Compound & Space group & Case & Method & Volume per atom [Å^3/atom] & measured \\
\hline
β-LiPb & Pm$\bar{3}$m & - & MACE-MPA-0 (machine-learned potential) & 22.9 & volume = 21.84 Å³/atom (diffraction) \\
monoclinic rubidium dihydrogen orthophosphate (RbH$_{2}$PO$_{4}$) & P2$_{1}$/c & - & r2SCAN & 9.6 & RbH2PO4 (Fdd2): volume = 13.04 Å³/atom (diffraction) \\
orthorhombic RbLuF$_{4}$ & Pnma & - & r2SCAN & 19.2 & - \\
rock-salt SrS & Fm-3m & at 4 GPa & LDA & 24.5 & SrS (Fm-3m) at ambient pressure: volume = 27.14 Å³/atom (diffraction) \\
In & I4/mmm & +0.5% biaxial strain in the (001) plane & PBEsol & 25.7 & unstrained In (I4/mmm): volume = 26.14 Å³/atom (diffraction) \\
tetragonal Ba$_{3}$SnN & P4/mmm & - & PBE & 34.3 & - \\
LaOBr & P4/nmm & - & HSEsol & 20.8 & volume = 21.31 Å³/atom (diffraction) \\
full-Heusler Fe$_{2}$VAl & - & - & r2SCAN & 11.3 & - \\
In2AsSeBr & P3m1 & - & HSE06 & 30.4 & - \\
tetragonal InBSb$_{2}$ & P$\bar{4}$m2 & - & PET-OMAD-S (machine-learned potential) & 25.2 & - \\
monoclinic La$_{6}$Ge$_{2}$I$_{5}$Br$_{2}$ & C2/m & - & r2SCAN+rVV10 & 36.5 & - \\
Th(PO4)F & Pnma & - & r2SCAN & 14.5 & - \\